Cs2Mo2O7 (space group C2/c) was studied in r²SCAN+U, where its volume equals 22.0 Å³/atom. As measured, Cs2Mo2O7 (P21/c) has a volume of 19.39 Å³/atom (293 K, diffraction).
melilite-type MnSr2Ge2O7 was studied in DFT (r2SCAN), where its volume equals 15.2 Å³/atom.
Within DFT (r2SCAN), GaAgGeSe4 (space group I-4) is found to have a volume of 25.5 Å³/atom.
Within DFT (r2SCAN), SnNiBa2O6 (space group Fm-3m) is found to have a volume of 12.9 Å³/atom.
Within r²SCAN+rVV10, CeLi2Cl6 (space group P-31m) is found to have a volume of 23.9 Å³/atom.
Within r²SCAN+rVV10, Li13N3S2 (space group Amm2) is found to have a volume of 10.7 Å³/atom.
Within rev-vdW-DF2, TaI2ClF6 (space group P21212) is found to have a volume of 25.0 Å³/atom.
fluorite-type PtGa2 (space group Fm-3m) was studied in DFT-PBE, where its volume equals 18.1 Å³/atom. Experiment gives it a volume of 17.21 Å³/atom (diffraction).
Within DFT (r2SCAN), Sn12Pt4La (space group Im-3) is found to have a volume of 24.9 Å³/atom.
HgY (space group Pm-3m) ((001) biaxial strain, ε = +2%) was studied in vdW-DF-cx, where its volume equals 24.4 Å³/atom. As measured, unstrained HgY (Pm-3m) has a volume of 24.96 Å³/atom (diffraction).
Within DFT (r2SCAN), Ag3CsS2 (space group R-3m) is found to have a volume of 34.2 Å³/atom. Experiment gives Ag3CsS2 (C2/m) a volume of 24.09 Å³/atom (diffraction).
BeH2 (space group P42/mnm) was studied in DFT (r2SCAN), where its volume equals 5.7 Å³/atom. As measured, BeH2 (Ibam) has a volume of 8.09 Å³/atom (diffraction).